Simulation summary

[HSE06 hybrid DFT] V3TeBr7 (P3m1, no. 156): calculated E_gap = 1.38 eV
[r2SCAN meta-GGA] BiPd2Pr (Fm-3m, no. 225) (remark: 4f levels left out): calculated E_gap = 0.00 eV
[RPBE+SOC] HfC (Fm-3m), on the lattice of TiC: calculated E_gap = 0.00 eV
[DFT (PBEsol)] Mo (Im-3m), +4.5% shear strain between [110] and [001]: calculated E_gap = 0.00 eV [experiment: unstrained Mo (Im-3m): band gap = 0 eV (a metal, no gap)]
[HSEsol] MgTe (F-43m, no. 216): calculated E_gap = 3.25 eV [experiment: band gap = 3.4 eV (zincblende, direct, low temperature)]
[RPBE] ordered Mg0.5Cd0.5S (P3m1, no. 156), uniaxially strained by +3% along [0001], zero transverse strain: calculated E_gap = 1.92 eV
[HSE06@PBE] SnZrPb2O6 (R3m, no. 160), uniaxial strain ε = -1.5% along [0001]: calculated E_gap = 4.43 eV
[HSE06 hybrid DFT] LiNH3Cl (Cmc21, no. 36): calculated E_gap = 6.44 eV